Simulation summary

Formula, Symmetry, System, Theory, Remark, Result, expt.
melt-quenched amorphous Zn29.3Ga7.5Ge7.5O55.7, -, -, r2SCAN+rVV10, a learned potential made the glass, density d 5.33 g/cm3, -
Hf2CoIr2CuGa2, P-4m2, -, r2SCAN, -, EFG asymmetry (Hf) 0.95; magnitude of CQ(Hf) 191 MHz; main component Vzz of the EFG tensor at Co 0.15 ×10²¹ V/m²; EFG asymmetry (Co) 0.00, -
Ti2VFe, P4/mmm, -, r2SCAN, -, logarithmic derivative of the magnetic moment with respect to volume 2.32; bulk modulus B 147 GPa, -
HfCuGa, P6_3/mmc, -, r2SCAN, -, K0 141 GPa, -
bismuth oxyselenide, I4/mmm, -, r2SCAN, -, frequency of the most intense Raman mode 64 cm⁻¹; percentage contribution of the strongest mode to the total integrated Raman intensity 73; Raman efficiency of the strongest peak 7300 ×10⁻⁹ per cm per sr; total Raman efficiency S_tot 10000 ×10⁻⁹ per cm per sr; mean ε∞ 10.96, "electronic permittivity = 13.3 (single crystal, in the basal plane, infrared reflectivity fit)"
LiPaI6, C2, -, r2SCAN+rVV10 shifted to the HSE06 gap, -, principal refractive index at 589 nm (9° from a) 2.35; refractive index along the b axis at 589 nm 2.39; RI at 589 nm (close to the ab-plane normal) 2.39, -
Cu3Au-type MnPt3, -, "biaxial ε∥ = -0.8%, (110) plane", PBEsol, without LO-TO splitting, maximum zone-center phonon frequency (no LO-TO splitting) 218 cm⁻¹, -
AgSn5As4, I4/mmm, -, r2SCAN, -, ΔEf 0.01 eV/atom, -
AlBr3, P21/c, on the r2SCAN+rVV10 structure, diffusion Monte Carlo, -, crystal cohesive energy 3.21 eV/atom, cohesive energy = 2.95 eV per atom (heats of formation)
Na4B2O5, C2/c, -, r2SCAN, -, "r.m.s. amplitude of vibration of sodium parallel to the a axis at 298 K 0.109 Å; √⟨u_b²⟩ of Na at 298 K 0.108 Å; root mean square atomic displacement (Na, ∥ c, 298 K) 0.122 Å; r.m.s. amplitude of vibration of boron parallel to the a axis at 298 K 0.080 Å; √⟨u_b²⟩ of B at 298 K 0.086 Å; root mean square atomic displacement (B, ∥ c, 298 K) 0.095 Å", -
Ba7Pt(BO3)6, R-3, -, r2SCAN + spin-orbit coupling, -, spin-orbit-induced spin splitting in the valence band 0.00 meV; valence-band spin-splitting constant 0.00 eV Å; energy separation of the spin-split conduction bands 0.00 meV; conduction-band spin-splitting constant α 0.00 eV Å, -
Li2PbGeTe4, Cm, -, r2SCAN+rVV10, -, main component Vzz of the EFG tensor at Ge 1.08 ×10²¹ V/m²; EFG asymmetry (Ge) 0.84; magnitude of CQ(Ge) 5.12 MHz; highest-frequency Ge NQR line 0.804 MHz, -
CuZn2GaTe4, I-42m, point defect v_Zn⁰, r2SCAN, -, total magnetic moment change ΔM upon vacancy formation 0.00 Bohr magnetons, -
Rb2Zr(IO3)6, R-3, -, r2SCAN, -, "root mean square atomic displacement (Rb, ∥ c, 298 K) 0.134 Å; r.m.s. amplitude of thermal vibration of Rb transverse to the c-axis at T = 298 K 0.139 Å; root mean square atomic displacement (Zr, ∥ c, 298 K) 0.098 Å; r.m.s. amplitude of thermal vibration of Zr transverse to the c-axis at T = 298 K 0.095 Å; root mean square atomic displacement (I, ∥ c, 298 K) 0.103 Å; r.m.s. amplitude of thermal vibration of I transverse to the c-axis at T = 298 K 0.101 Å", -
HfNb5C4, C2/m, -, r2SCAN, -, main component Vzz of the EFG tensor at Hf -0.97 ×10²¹ V/m²; EFG asymmetry (Hf) 0.68; magnitude of CQ(Hf) 79.3 MHz; highest-frequency Hf NQR line 16.1 MHz, -
Sc2PdGa2, P4/mbm, -, r2SCAN, -, DOS near EF (about ±0.2 eV) 0.597 states/eV per atom; shear modulus (VRH average) 50.85 GPa; Young's modulus (Voigt–Reuss–Hill average) 131.0 GPa; elastic constant C11 150.0 GPa; elastic constant C12 112.1 GPa; elastic constant C13 65.89 GPa, -